When NiPd3Cu2 (Cmmm, orthorhombic) is calculated with DFT (r2SCAN), the DOS(EF) is 0.44 per eV per atom.
When Pa3Be2Si4 (C2/m, monoclinic) is calculated with DFT (r2SCAN), the dip position in the reflection spectrum is 610 nm and the dip reflectance is 42 %.
When K2LaPuO6 (Fm-3m, cubic) is calculated with r2SCAN+U, the principal component of the electric field gradient at the oxygen site is 4.69 ×10²¹ V/m², the O quadrupolar asymmetry parameter ηQ is 0.00, the O NQCC (absolute value) is 2.90 MHz and the highest pure quadrupole resonance frequency of oxygen is 0.871 MHz.
When Hf3Ge2 (P4/mbm, tetragonal) is calculated with mBEEF, the D(E) averaged from about 0.4 eV below to about 0.4 eV above EF is 0.653 states/eV per atom.
When amorphous Al77Ti23 oxide is calculated with r2SCAN+rVV10 (remark: a learned potential made the glass), the mass per unit volume is 3.378 g/cm³, the Young's modulus is 151.331 GPa, the cation coordination number (mean) is 4.846, the average bond length d_avg is 1.843 Å and the energy of formation ΔEf is -3.231 eV atom⁻¹.
When SnF2 (P4_2/mnm, tetragonal) is calculated with DFT (r2SCAN), the calculated band gap Eg is 2.76 eV.
We ran DFT (r2SCAN) on Mn5C2 (C2/c, monoclinic) and found that its volume per atom is 10.3 Å3/atom. Experimentally, it has a volume of 9.66 Å³/atom (298 K, diffraction).
When YAg2SbSe4 (P2/m, monoclinic) is calculated with hybrid DFT (HSE06), the calculated minimum direct band gap is 1.20 eV, the bandgap calculated with spin–orbit coupling (SOC) is 0.37 eV and the calculated lowest direct bandgap including spin-orbit interaction is 1.14 eV.